Experimental results

Measurements on La3F2Se2NbO4 (orthorhombic La3F2Se2NbO4 type, Pnma, Z = 4, Pnma setting, X-ray diffraction) yield a conventional cell volume of 815.9 Å³. Measurements on K3MnO4 (β, I-42m, 16 atoms per cell, powder, X-ray diffraction) yield a conventional cell volume of 278.8 Å³. By experiment, one obtains for BaY2CuO5 (Pnma, 36 atoms per cell, diffraction) a conventional cell volume of 491.6 Å³. Measurements on Ce3B2Cl3O6 (P63/m, 28 atoms per cell, diffraction) yield a conventional cell volume of 425.8 Å³. Measurements on P6H24N6O19 (R-3, hexagonal axes, Z = 3, diffraction) yield a conventional cell volume of 1560 Å³. Measurements on SnH10C6N4Cl6 (P21/c, Z = 2, 223 K, diffraction) yield a conventional cell volume of 739.8 Å³. Measurements on C6H6HoNO8 (P-1, 44 atoms per cell, 298 K, diffraction) yield a conventional cell volume of 441.6 Å³. By experiment, one obtains for CdCu2 (C14, P63/mmc, Z = 4) a conventional cell volume of 170 Å³. Measurements on Na2SO4 (P-3m1, Z = 2) yield a conventional cell volume of 182.9 Å³. By experiment, one obtains for C3Cl5 (P21/c, 64 atoms per cell, 193 K, diffraction) a conventional cell volume of 1326 Å³. By experiment, one obtains for LiTl (cP2, Pm-3m, 2 atoms per cell) a conventional cell volume of 40.35 Å³. By experiment, one obtains for BaSbClO2 (Cmcm, Z = 4, diffraction) a conventional cell volume of 412.6 Å³. Measurements on FeS (troilite, P-62c, 24 atoms per cell) yield a conventional cell volume of 360.9 Å³. By experiment, one obtains for RbMnF3 (cubic perovskite, Pm-3m, Z = 1) a conventional cell volume of 76.33 Å³. Measurements on Ba2ScPaO6 (Fm-3m, 40 atoms per cell, X-ray powder camera) yield a conventional cell volume of 624.8 Å³. By experiment, one obtains for TiO2 (P42/mnm, 6 atoms per cell, powder, X-ray diffraction) a conventional cell volume of 62.36 Å³. Measurements on Y7I12Fe (R-3, hexagonal axes, Z = 3, single crystal, X-ray diffraction) yield a conventional cell volume of 2176 Å³. By experiment, one obtains for Mn3SnC (cubic antiperovskite, Pm-3m, 5 atoms per cell, 300 K, powder XRD) a conventional cell volume of 63.71 Å³. By experiment, one obtains for HoSb (NaCl type, Fm-3m, Z = 4) a conventional cell volume of 230.5 Å³. Measurements on Cs2PtI6 (Fm-3m, 36 atoms per cell, diffraction) yield a conventional cell volume of 1466 Å³. Measurements on BaPuO3 (cubic perovskite, Pm-3m, Z = 1, X-ray powder diffraction) yield a conventional cell volume of 84.25 Å³. Measurements on Ni2MgSb (Cu2MnAl type, Fm-3m, 16 atoms per cell) yield a conventional cell volume of 222.8 Å³. By experiment, one obtains for Ho3Al5O12 (garnet, Ia-3d, Z = 8) a conventional cell volume of 1733 Å³. Measurements on Er (hcp (A3), P63/mmc, 2 atoms per cell) yield a conventional cell volume of 60.78 Å³.